Simulation summary

We ran SCAN on InGa3BAs5 (R3m) and found that its calculated band gap is 0.00 eV.

When Cs2SrI4 (#12) is calculated with HSE06, the calculated band gap is 4.48 eV.

We ran HSE06 on tetragonal lanthanum vanadate (#141) and found that its calculated band gap is 4.58 eV. Experimentally, LaVO4 (P21/c) has an optical gap of 3.4 eV (roughly, from a Tauc plot that assumes an indirect gap, at room temperature, by diffuse reflectance, on a polycrystal).

When BNH2 (#96) (at 1 GPa) is calculated with HISS, the calculated band gap is 6.74 eV.

We ran r2SCAN on K2PtU3O12 (R-3m) and found that its calculated band gap is 1.45 eV.

When BeAu2SiTe4 (#82) is calculated with r2SCAN, the calculated band gap is 0.57 eV.

When C3H7N11O2 (Cc) is calculated with HSE06, the calculated band gap is 2.25 eV.

When TiAuAl (#216) is calculated with HSE06, the calculated band gap is 1.06 eV.

When Pb2ZrSnO6 (#25) is calculated with HSE06, the calculated band gap is 3.85 eV.

We ran HSE06 on cadmium(II) oxide (CdO) (#225) (+2% (110) biaxial strain) (remark: doubtful) and found that its calculated band gap is 0.78 eV. When unstrained CdO (Fm-3m) is measured, the band gap is 0.84 eV (100 K, thermoreflectance).

When the (1 1 0) VMn2Co surface (#225) (thickness t = 4.0 Å) is calculated with MS-PBEl (remark: doubtful), the calculated band gap is 0.00 eV.

When seifertite (silicon dioxide) is calculated with HSE06, the calculated band gap is 7.98 eV. When SiO2 (α-quartz, P3121) is measured, the band gap is 8.9 eV.

When Hf2ZrTiSi4 (Pm) is calculated with TPSS, the calculated band gap is 0.00 eV.

We ran HSE06 on Pb2CdSSe2 (#107) (-1.6% (001) biaxial strain) (remark: doubtful) and found that its calculated band gap is 0.24 eV.

When Ca5Cu (#12) is calculated with r2SCAN, the calculated band gap is 0.00 eV.

We ran HSE06 on RbCuMnBr6 (#5) and found that its calculated band gap is 1.30 eV.

We ran PBEsol+DMFT on VWMoGe6 (Fmm2) and found that its calculated band gap is 0.00 eV.

We ran DD-RSH-CAM with spin-orbit coupling on InGeSe (#166) and found that its calculated band gap is 0.98 eV.

We ran r2SCAN+SOC on Zr4GaSi (#97) (at 3 GPa) and found that its calculated band gap is 0.00 eV.

When CsLi2Au3Br6 (C2/m) is calculated with B1WC, the calculated band gap is 3.75 eV.

We ran r2SCAN on MnRu2Ga (#166) (+1.5% (10-10) biaxial strain) and found that its calculated band gap is 0.00 eV.

We ran HSE06+D3 on SiTeS (Ima2) and found that its calculated band gap is 1.59 eV.

When LiLa2CuO2S2 (#115) is calculated with HSE06, the calculated band gap is 3.33 eV.

When a two-dimensional structure of MgBrAt (#12) (thickness of 2 layers) is calculated with HSE06+D3, the calculated band gap is 3.74 eV.